{"formula": "Na3PuBr7", "sg": "Cm", "xc": "r2SCAN+rVV10", "magnetisation [T]": 0.13}
{"formula": "monoclinic Ba3Ga10GeO20", "sg": "C2/m", "xc": "r²SCAN", "elastic constant (C11) [GPa]": 175, "elastic constant (C12) [GPa]": 83.0, "elastic constant (C13) [GPa]": 82.9, "elastic constant (C22) [GPa]": 199, "elastic constant (C23) [GPa]": 99.2, "elastic constant (C33) [GPa]": 197}
{"formula": "amorphous Si4O5N2", "case": "Y on Si's site", "xc": "HSE06", "remark": "this method missed its lab check in oxides; a learned potential made the glass; HSE06 spreads holes too much in silica", "standard deviation over sites of the vertical level above valence band (charge 0 to -1) [eV]": 0.49}
{"formula": "orthorhombic Ba2Ge4Ir4Mg", "sg": "Cmcm", "xc": "r²SCAN", "states at the Fermi level per eV per atom of its element (Ba 5d)": 0.42, "states at the Fermi level per eV per atom of its element (Ir 5d)": 0.43, "states at the Fermi level per eV per atom of its element (Ge 4s)": 0.045, "states at the Fermi level per eV per atom of its element (Ge 4p)": 0.29}
{"formula": "BaNd2FeS5", "sg": "I4/mcm", "xc": "r2SCAN+U and PBEsol+U", "remark": "has imaginary modes", "electronic permittivity": 9.28, "refractive index": 3.05, "birefringence": 0.728, "reflectance below the gap": 0.256, "electronic polarisability [Å³ per formula unit]": 37.5, "highest polar longitudinal frequency [cm-1]": 392}
{"formula": "cubic ordered Ta0.25Nb0.75Co2Al", "sg": "Pm-3m", "xc": "GGA-PBEsol", "volume [Å³/atom]": 12.8}
{"formula": "orthorhombic BrNO3", "sg": "P2_12_12_1", "xc": "r2SCAN+rVV10", "quadrupole coupling size (Br) [MHz]": 1085, "highest NQR line (Br) [MHz]": 542}
{"formula": "Mo2Ru2CN", "sg": "Pm", "case": "neutral Ru-on-Mo antisite (next to 2 C and 1 N), 36-atom cell", "xc": "GGA-PBEsol", "remark": "doubtful: it relaxed to a cell whose proportions differ from the given one's by over 8%", "density of states within about 0.4 eV of the Fermi level [states/eV per atom]": 0.641}
{"formula": "tetragonal ordered PdS0.5Se0.5", "sg": "P-4m2", "xc": "rSCAN", "density of states within about 0.2 eV of the Fermi level [states/eV per atom]": 0.270, "mean Fermi velocity [10⁵ m/s]": 1.981}
{"formula": "Ca5Rh2Bi", "sg": "I4/mcm", "xc": "r²SCAN", "resistivity times mean free path along worst axis [×10⁻¹⁶ Ω m²]": 45.8, "spin polarisation of current [%]": -3}
{"formula": "YCu2ScO2Se2", "sg": "P4mm", "case": "electrons", "xc": "HSE06 + spin-orbit coupling", "highest power factor over relaxation time (300 K) [×10¹⁰ W/(m K² s)]": 6.9, "highest power factor over relaxation time (600 K) [×10¹⁰ W/(m K² s)]": 19, "highest power factor over relaxation time (900 K) [×10¹⁰ W/(m K² s)]": 32}
{"formula": "orthorhombic Li3O4Ta", "sg": "Pmn2_1", "xc": "PBE0", "calculated band gap [eV]": 7.76, "measured": "Li3O4Ta (alloy, Fm-3m): band gap = 4.65 eV"}
{"formula": "monoclinic Pb2Rb3Se6U", "sg": "C2/m", "xc": "r2SCAN+rVV10", "formation energy [eV/atom]": -1.26}
{"formula": "KMg4SbBi2", "sg": "P4/mmm", "case": "+2.4% uniaxial strain along [001], other dimensions held", "xc": "PBEsol+D3(BJ)", "lowest optical phonon at the zone centre (negative if imaginary) [cm⁻¹]": 43.56}
{"formula": "monoclinic CoLa3NiO8Sr", "sg": "Pm", "xc": "HSE06", "electronic permittivity": 5.10, "refractive index": 2.26, "birefringence": 0.143, "reflectance below the gap": 0.149, "electronic polarisability [Å³ per formula unit]": 25.7}
{"formula": "monoclinic MoPd4Pt", "sg": "P2/m", "xc": "r²SCAN", "reflectance (450 nm) [%]": 69, "reflectance (550 nm) [%]": 72, "reflectance (633 nm) [%]": 72, "reflectance (650 nm) [%]": 72}
{"formula": "monoclinic Ba2LaO6Zr", "sg": "C2/m", "xc": "r²SCAN", "calculated band gap [eV]": 0.00}
{"formula": "orthorhombic MgPrSn", "sg": "Pnma", "xc": "r²SCAN", "site moments without 4f moments (Pr) [μB]": 0.26, "site moments without 4f moments (Mg) [μB]": 0.04, "site moments without 4f moments (Sn) [μB]": -0.04}
{"formula": "monoclinic C14H8N4S2", "sg": "P2_1/c", "xc": "r2SCAN + spin-orbit coupling", "r2SCAN gap with the coupling [eV]": 1.80}
{"formula": "orthorhombic BiCdGeP", "sg": "I2_12_12_1", "xc": "PET-OMat-S (machine-learned potential)", "formation energy [eV/atom]": 0.09}
{"formula": "monoclinic Ir2Mo4Rh3", "sg": "C2/m", "xc": "r²SCAN", "states at the Fermi level [per eV per atom]": 0.67}
{"formula": "tetragonal CaH6Mg2", "sg": "P4/mmm", "case": "+2.4% biaxial strain in the (110) plane", "xc": "GGA-PBEsol", "lowest optical phonon at the zone centre (negative if imaginary) [cm⁻¹]": 120.7, "mean electronic relative permittivity": 4.032, "long-wavelength refractive index (mean over directions)": 2.008}
{"formula": "orthorhombic CaFeIn4", "sg": "Pmma", "xc": "r²SCAN", "mean Bader basin volume (Ca) [Å³]": 15.6, "mean Bader basin volume (Fe) [Å³]": 17.0, "mean Bader basin volume (In) [Å³]": 26.6}
{"formula": "Cd2SnGeAs4", "sg": "I-4", "case": "electrons", "xc": "HSE06 + spin-orbit coupling", "Seebeck coefficient at 300 K (doping 1e+18 per cm³) [μV/K]": -106, "Seebeck coefficient at 300 K (doping 1e+19 per cm³) [μV/K]": -34}
{"formula": "orthorhombic O4SiZn2", "sg": "Pbca", "xc": "r2SCAN shifted to the HSE06 gap", "refractive index at 589 nm (along a)": 1.76, "refractive index at 589 nm (along b)": 1.74, "refractive index at 589 nm (along c)": 1.75, "measured": "O4SiZn2 (R-3): refractive index = 1.719 (powder, at 589 nm, along c, grain immersion in white light); O4SiZn2 (willemite): refractive index = 1.691 (single crystal, at 589 nm, in the basal plane, natural crystal, 1.33% impurities)"}
{"formula": "Cs2GeCl4Br2", "sg": "I4/mmm", "xc": "PET-MAD-S 1.6 (machine-learned potential)", "lowest optical phonon at the zone centre (negative if imaginary) [cm⁻¹]": 46.33}
{"formula": "(11-1)-oriented double perovskite CaO6Sr2Te surface", "xc": "r²SCAN", "surface energy [J/m2]": 1.25}
{"formula": "tetragonal RuSn2", "sg": "I4/mcm", "xc": "PBEsol+DMFT", "largest lasting moment of a d shell in the paramagnet [μB]": 0.120, "largest instantaneous moment of a d shell [μB]": 1.456, "mass enhancement of the quasiparticles": 1.135}
{"formula": "triclinic C23H18Ag2N12", "sg": "P1", "xc": "r2SCAN + spin-orbit coupling", "valence spin splitting [meV]": 0.00, "conduction spin splitting [meV]": 0.00}
{"formula": "ScHfAu2Ga2", "sg": "P-6m2", "xc": "r²SCAN", "unscreened plasma energy of free electrons [eV]": 3.30, "least unscreened plasma energy over polarisations [eV]": 3.02, "lowest plasmon [eV]": 13.42, "sunlight absorbed by an opaque piece [%]": 48, "daylight through a 10 nm film [%]": 23, "width of hyperbolic range [eV]": 0.00}
{"formula": "Sr2MnHfO6", "sg": "Fm-3m", "xc": "r2SCAN+U", "density [g/cm³]": 6.82}
{"formula": "6H-Ba3GdO9Ru2", "xc": "r2SCAN shifted to the HSE06 gap", "refractive index at long wavelengths": 2.44, "electronic permittivity": 5.93, "refractive index at 589 nm": 2.56, "birefringence at long wavelengths": 0.332, "birefringence at 589 nm": 0.784, "onset of direct absorption at 1 per μm [eV]": 1.60}